{"compound": "Hf₂Cu/silicon(100) interface", "method": "r2SCAN", "interface energy E_int [J/m^2]": -0.11}
{"compound": "Fe1 Hf1 Pt2", "space_group": "No. 139", "method": "r²SCAN with spin–orbit coupling", "spin-only magnetisation [T]": 0.53}
{"compound": "AlB2-type vanadium diboride", "method": "SCAN", "mean atomic volume [Å³/atom]": 7.7, "experiment": "volume 7.93 Å³/atom (295 K, diffraction)"}
{"compound": "(Y₀.₇₅Sc₀.₂₅)₂Si₂O₇", "space_group": "No. 12", "system": "configurationally random alloy", "method": "r2SCAN", "mean atomic volume [Å³/atom]": 12.6}